formula; space group; case; functional; remark; result; experiment
TaRuCo2; P4/mmm; -; DFT-PBEsol; -; formation enthalpy -0.23 eV atom⁻¹; -
Ac2AgSn; Fm-3m; -; DFT-r2SCAN; -; atomic volume 32.9 Å3/atom; -
ordered LiNiGe0.5Si0.5; P4mm; -; DFT-r2SCAN; -; formation enthalpy -0.35 eV atom⁻¹; -
ZrPtGe; F-43m; [110] axis strained uniaxially by -1%; SevenNet-l3i5 (machine-learned potential); -; "strain energy Es 0.627 meV atom⁻¹; σ (uniaxial, tension positive) -0.992 GPa"; -
ditungsten nitride; I41/amd; -; PET-OMat-S (machine-learned potential); -; minimum optical phonon frequency ω_min at the Γ point (imaginary modes negative) 100.7 1/cm; -
Sr2NiO3Cl; P4/nmm; -; r2SCAN+U; -; "density 4.89 g/cm3; signed distance to the hull of all other phases (positive above) 16 meV atom⁻¹; density of states at the Fermi level 0.19 per eV per atom"; -
Cs2Hg2ZnPo4; C222; -; DFT-HSE06; -; theoretical lowest direct bandgap 0.22 eV; -
wurtzite MgSe; P63mc; -; B3LYP; -; theoretical direct gap Eg,dir 4.094 eV; MgSe (zincblende, F-43m): band gap = 4.0 eV
HfTaC2; P4/nmm; constrained to the HfZrC2 lattice; WC; doubtful; average DOS within approximately ±0.2 eV of the Fermi level 0.292 states/eV per atom; -
SrCo2S2; I4/mmm; -; DFT-r2SCAN; -; formation enthalpy -0.92 eV atom⁻¹; -
NaSrP; P-62m; -; DFT-HSE06; -; theoretical lowest direct bandgap 2.04 eV; -
Sc5Si3; P63/mcm; -; DFT-PBE; -; "density 3.26 g/cm3; signed distance to the hull of all other phases (positive above) -107 meV atom⁻¹; cohesive energy (E_coh) 5.06 eV atom⁻¹; density of states at the Fermi level 0.69 per eV per atom"; density = 3.299 g/cm³ (X-ray)
AgAuF8; C2; -; DFT-PBE; -; atomic volume 16.4 Å3/atom; -
Mo3S4; P21/m; -; DFT-r2SCAN; -; magnetization M 0.00 Bohr magnetons per atom; -
MoNiAs; P-62m; -; DFT-r2SCAN; -; atomic volume 13.4 Å3/atom; -
BaAg2GeS4; I-42m; -; DFT-r2SCAN; -; atomic volume 23.7 Å3/atom; volume = 23.36 Å³/atom (diffraction)